Within AM05, B2 CdCa is found to have a D(E) averaged from about 0.2 eV below to about 0.2 eV above E_F of 0.620 states/eV per atom and an avg. Fermi velocity v_F of 7.256 10⁵ m/s. monoclinic LiSbS2 [P21/m] was studied in r²SCAN+rVV10, where its volumetric mass density equals 3.55 g/cm^3, its energy relative to competing phases equals 55 meV atom⁻¹ and its crystal binding energy relative to isolated atoms equals 3.38 eV per atom. Within vdW-DF3-opt2, PbBi2CdO6 [R-3] is found to have a V/N of 15.9 Å³ per atom. The (010) surface of PtPdGeSi [P21/m] (7.2 Å film) was studied in RPBE (remark: doubtful: it includes the strain energy of another functional's geometry), where its E_surf equals 1.08 J/m^2. Within r²SCAN, RbAcO2 [R-3m] (temperature: 300, carriers: holes, doping: 19) is found to have a Fröhlich scattering fraction for holes in the impurity-free crystal at room temperature of 93 %, a clamped-ion permittivity ε_∞ used for AMSET transport calculations of 3.4, a relative permittivity ε_r (static, AMSET input) of 17.1, an effective polar optical phonon energy of 49 meV and a longitudinal modulus used as AMSET input of 105 GPa. monoclinic NaOH [P21/m] was studied in GW (G₀W₀@PBE), where its computed E_g^dir equals 5.934 eV. An ultrathin sheet of monoclinic Sn3S2Se4 [Cm] (layer number N = 1) was studied in HSE06@PBE (remark: doubtful), where its surface IP equals 6.42 eV. tetragonal NbIrSr2O6 [I4/m] was studied in HSE, where its computed minimum direct energy gap equals 2.60 eV. Within GGA-PBEsol, hexagonal Mo2SiP [P-6m2] is found to have an electrical resistivity at 300 K of 16.9 μΩ-cm. The point defect Li_Mg in cubic OsMg2H6 [Fm-3m] was studied in r²SCAN, against HSE06's band edges, where its donor depth below E_c equals 3.29 eV, its dopant acceptor ionization energy E_A − E_V equals 1.37 eV and its depth of the deepest CTL from the closest band edge equals 1.37 eV. An ultrathin sheet of monoclinic CoFeO4 [P2/m] (2-layer slab) was studied in optB88-vdW, where its cleavage energy E_cl equals 0.55 J/m^2. tetragonal PdKPS4 [P42/mnm] was studied in r²SCAN+rVV10, where its computed band gap equals 1.65 eV. monoclinic Nb3ErC4 [P2/c] was studied in r²SCAN (remark: 4f moments left out), where its magnetic moment per atom equals 0.00 μ_B/atom. Within HSE (33% exact exchange) defect energies in mass action, GaAs:Be ([Be] = 10^18.33 cm⁻³, growth temperature 500 °C, anion share 0.5) (remark: an upper limit) is found to have a compensating charge density (log10 of the value in cm⁻³) of 12. Within r²SCAN+U, tetragonal WMnNiO6 [P42nm] is found to have a volumetric mass density of 7.10 g/cm^3. cubic Rh6ScCa4P6 [Im-3m] was studied in a learned potential, quasi-harmonic to first order, on a structure that the potential relaxed and DFT didn't, where its average linear thermal expansion coefficient at room temperature (machine-learning potential) equals 9.7 10⁻⁶/K, its average coefficient of linear thermal expansion between 300 and 1000 K from a machine-learned interatomic potential equals 10.4 10⁻⁶/K, its Grüneisen γ (300 K, ML potential) equals 1.68, its MLIP-predicted isochoric thermal pressure coefficient at room temperature equals 3.83 MPa/K, its lattice thermal expansion coefficient (1/a)(da/dT) at room temperature with an ML potential equals 9.7 10⁻⁶/K and its linear thermal expansion coefficient along the b axis at room temperature from a machine-learned potential equals 9.7 10⁻⁶/K. Within MACE-MPA-0+D3(BJ) (machine-learned potential), rhombohedral ordered Sc0.5In0.5N [R3m] ((0001) biaxial strain, ε = +0.8%) is found to have an E_strain of 1.431 meV atom⁻¹ and a direction-averaged in-plane stress σ_ip (positive for tension) of 1.886 GPa. Within r²SCAN, PrOs4B4 [P42/n] is found to have a V/N of 12.8 Å³ per atom. Within r²SCAN, AgBiTi2O6 [Cm] is found to have a V/N of 12.0 Å³ per atom. Within r²SCAN, orthorhombic Ag3LiO2 [Ibam] is found to have an electron effective mass for density of states calculations of 1.145 m_0, a lightest principal electron mass of 1.046 m_0, an effective electron mass m_n* in the direction of largest mass of 1.291 m_0, an energy of the next band above the CBM at the same k-point, relative to the CBM of 0.60 eV, a valence-band DOS effective mass of 0.908 m_0 and a hole effective mass in the lightest direction of 0.377 m_0. o-Zr3N4 was studied in G₀W₀@r²SCAN, where its G0W0-corrected r2SCAN minimum direct band gap equals 1.95 eV and its offset of the smallest direct gap above the band gap in G0W0 starting from r2SCAN equals 0.02 eV. In the lab, Zr3N4 (cubic Th3P4 type, I-43d) shows a band gap of 1.6 eV (direct; spectroscopy combined with theory, soft X-ray spectroscopy). orthorhombic Ta3SiN [Cmcm] was studied in r²SCAN, where its volumetric mass density equals 14.00 g/cm^3, its energy relative to competing phases equals 84 meV atom⁻¹, its crystal binding energy relative to isolated atoms equals 7.51 eV per atom and its density of states at the Fermi energy equals 0.33 per eV per atom. Within r²SCAN+rVV10, monoclinic KSbS2 [C2/c] is found to have a computed minimum direct energy gap of 1.78 eV. Experimentally, it has a band gap of 1.67 eV (polycrystal, 300 K, database entry flagged as not calculated). Within GGA-PBEsol, cubic MgPt [P213] is found to have a minimum optical phonon frequency ω_min at the Γ point (imaginary modes negative) of 44.32 cm-1. tetragonal ZrGeTe [P4/nmm] was studied in r²SCAN+rVV10, where its magnetic moment per atom equals 0.00 μ_B/atom. monoclinic Zr4CoS8 [Pm] (double counting: fixed, kelvin: 600) was studied in PBEsol+DMFT at 600 K with a fixed double counting, paramagnetic, where its paramagnetic DMFT band gap equals 0.0 eV, its DMFT mass enhancement equals 1.2, its linear specific-heat coefficient γ (DMFT, per f.u.) equals 21.8 mJ/(mol K²), its largest long-lived local moment of the paramagnet along a single axis from dynamical mean-field theory equals 1.8 μB and its largest DMFT instantaneous local moment m_inst along the spin quantisation axis equals 1.97 μB. orthorhombic NiPa [Cmcm] was studied in GGA-PBEsol, where its ΔH_f equals -0.33 eV per atom. Within r²SCAN+rVV10, orthorhombic Ta2CuSe5 [Cmcm] is found to have a magnetic moment per atom of 0.00 μ_B/atom. Within r²SCAN+rVV10, orthorhombic LiBF4 [Cmcm] is found to have a volumetric mass density of 2.68 g/cm^3 and a crystal binding energy relative to isolated atoms of 5.12 eV per atom. Experimentally, LiBF4 (orthorhombic) has a density of 1.967 g/cm³. K2PdBr4 [P4/mmm] was studied in SCAN (remark: doubtful), where its hole effective mass (harmonic mean over directions) equals 3.356 m_0. PbFCl-type BaIF was studied in rev-vdW-DF2, where its ΔH_f equals -3.02 eV per atom. Within GGA-PBE, CaHfIr2 [Fm-3m] is found to have a magnetic moment per atom of 0.00 μ_B/atom.